Computed values

Sr2Ca2Cu3GaO9 in Ima2 / r²SCAN / Sr 4d PDOS at E_F (states/eV/Sr atom) 0.006 / Ca 3d PDOS at E_F (states/eV/Ca atom) 0.005 / Cu 3d PDOS at E_F (states/eV/Cu atom) 0.42 / Ga 4s PDOS at E_F (states/eV/Ga atom) 0.002 / Ga 4p PDOS at E_F (states/eV/Ga atom) 0.004 / O 2p PDOS at E_F (states/eV/O atom) 0.14
Ti5Se4(100) [I4/m]/SrV2O6(001) [Pnma] / r2SCAN+rVV10 (remark: this method failed a lab check: work of separation) / work of separation per unit area 1.08 J/m^2
KNpH2Br8 in P-1 / r2SCAN+rVV10 / electron effective mass along [011] 1.7 mₑ / effective electron mass at 9° to the a* axis 18 mₑ
MgCr3(SO4)6 in R3 / HSE06 / calculated band-gap energy 1.07 eV
zirconium silicon sulfide in P4/nmm / optB86b-vdW / shear modulus (isotropic average) 94.0 GPa / polycrystalline Young's modulus E 229 GPa / isotropic Poisson ratio ν 0.217 / stiffness matrix element C11 262 GPa / stiffness matrix element C12 76.1 GPa / stiffness matrix element C13 79.4 GPa
a-Fe75B18Co7 / r²SCAN (remark: a learned potential made the glass) / mass density 7.45 g cm⁻³
a-Ta2O5-SiO2-ZrO2 (34.2 mol% SiO2 and 28.8 mol% ZrO2, balance Ta2O5) / r2SCAN+rVV10 (remark: a learned potential made the glass) / Cahill-Pohl minimum thermal conductivity at 300 K 0.80 W m⁻¹ K⁻¹ / high-temperature limit of the Cahill-Pohl minimum thermal conductivity 0.86 W m⁻¹ K⁻¹ / compressional wave velocity 4.17 km/s / shear sound velocity 2.35 km/s
BN in P-6m2 / r²SCAN / refractive index for light polarized perpendicular to the c axis 2.122 / n_c 1.636 [expt.: BN (P63/mmc): refractive index 1.5333 (single crystal, at 1000 nm, along c, imaging spectroscopic ellipsometry); BN (hexagonal (h-BN), P63/mmc): refractive index 2.1 (in the basal plane)]
RhSbS3 in Pnma, at 300 K / r²SCAN / cubic-to-harmonic force ratio in percent at classical thermal displacements 16 / percentage contribution of four-phonon processes to the scattering of heat-carrying phonons 8 / tunnelling contribution as a percentage of thermal conductivity 3
Ca5Cu2Ag in I4/mcm / r²SCAN / 450 nm reflectance 63 % / 550 nm reflectance 70 % / 633 nm reflectance 74 % / 650 nm reflectance 74 %
L21 Ru2MnGe / PBEsol / current-weighted average electron MFP ⟨ℓ⟩ at 300 K 3.5 nm / unsigned degree of spin polarization of the electric current 0.0 %
ordered Ge0.2Si0.8C in C2, C_Si (q = 0) defect (3-fold site), 40-atom cell, from the pure elements / rev-vdW-DF2 (remark: doubtful: it includes the strain energy of another functional's geometry) / defect formation enthalpy ΔH_f 2.37 eV
BaGe3 in P6_3/mmc / r²SCAN / Ba 5d PDOS at E_F (states/eV/Ba atom) 0.26 / Ge 4s PDOS at E_F (states/eV/Ge atom) 0.048 / Ge 4p PDOS at E_F (states/eV/Ge atom) 0.30
ordered In0.75Al0.25P in P-43m, C_P defect / HSE06 / (1-/0) level relative to the valence band maximum 0.08 eV / (1-/0) level's depth below the conduction band minimum 1.92 eV
ScAu6Zn5 in Cmmm / r²SCAN / density of states at the Fermi level 0.30 per eV per atom
Ba6RhO2 in C2/m / r2SCAN+rVV10 / E_coh 4.02 eV/atom / ρ 4.11 g cm⁻³